Calculated properties

CaI4LiNa in P4122 by an estimate of Ce³⁺'s light (PBEsol ΔSCF and a learned potential's force constants) -> estimated ΔE_Stokes(Ce³⁺) 0.22 eV, est. emission FWHM per band (Ce³⁺ doublet, 300 K) 179 meV
C3LaLuN6 in R3c by an estimate of Ce³⁺'s light (r2SCAN+U ΔSCF and a learned potential's force constants) -> estimated ΔE_Stokes(Ce³⁺) 0.12 eV, est. emission FWHM per band (Ce³⁺ doublet, 300 K) 146 meV
dolomite (C2CaMgO6) by an estimate of Ce³⁺'s light (PBEsol ΔSCF and a learned potential's force constants) -> estimated ΔE_Stokes(Ce³⁺) 0.25 eV, est. emission FWHM per band (Ce³⁺ doublet, 300 K) 211 meV
BaI3Tl in Pnma by an estimate of Ce³⁺'s light (r2SCAN+U ΔSCF and a learned potential's force constants) -> estimated ΔE_Stokes(Ce³⁺) 0.08 eV, est. emission FWHM per band (Ce³⁺ doublet, 300 K) 106 meV